Calculated properties

scandium vanadate (C2/m); r²SCAN (remark: has imaginary modes; without LO-TO splitting); top zone-centre optical mode 935 cm-1; vs expt.: ScVO4 (I41/a): highest zone-centre phonon = 826.1 cm⁻¹ (powder, Raman)
BaDy2CoO5 (Immm); r²SCAN+U (remark: has imaginary modes; without LO-TO splitting); top zone-centre optical mode 790 cm-1
C8H10K4O13 (C2); r²SCAN+rVV10 (remark: without LO-TO splitting); top zone-centre optical mode 3472 cm-1
wurtzite-derived zinc silicon nitride; r²SCAN (remark: without LO-TO splitting); top zone-centre optical mode 946 cm-1
Si6CSn2Ge3 (C2), +0.8% biaxial strain parallel to (001); r²SCAN (remark: without LO-TO splitting); top zone-centre optical mode 627 cm-1
SrNb2O4 (Pbcm); r²SCAN (remark: without LO-TO splitting); top zone-centre optical mode 700 cm-1
Na4OBr2 (I4/mmm); r²SCAN (remark: without LO-TO splitting); top zone-centre optical mode 413 cm-1
BaHfBi2 (R-3m), +2% biaxial strain parallel to (0001); PET-OMat-S (machine-learned potential) (remark: without LO-TO splitting); top zone-centre optical mode 117 cm-1
C2H6N4NaO4P (C2/c); r²SCAN+rVV10 (remark: without LO-TO splitting); top zone-centre optical mode 3549 cm-1
InSb5Te9 (P3m1); PET-OMAD-S+D3(BJ) (machine-learned potential) (remark: without LO-TO splitting); top zone-centre optical mode 172 cm-1
Pb4ZnS4Se (R3m); HSE (remark: without LO-TO splitting); top zone-centre optical mode 248 cm-1
LaScSi (I4/mmm); r²SCAN (remark: without LO-TO splitting); top zone-centre optical mode 256 cm-1
CaRhO6Br (P312); MACE-MPA-0+D3(BJ) (machine-learned potential) (remark: without LO-TO splitting); top zone-centre optical mode 586 cm-1
delafossite LuAgO2; r²SCAN (remark: without LO-TO splitting); top zone-centre optical mode 622 cm-1
Cs2HI (P4/mbm); PET-OMAD-S+D3(BJ) (machine-learned potential) (remark: without LO-TO splitting); top zone-centre optical mode 654 cm-1
Ti2Si2CrC5 (P3m1); PET-OMat-S (machine-learned potential) (remark: without LO-TO splitting); top zone-centre optical mode 761 cm-1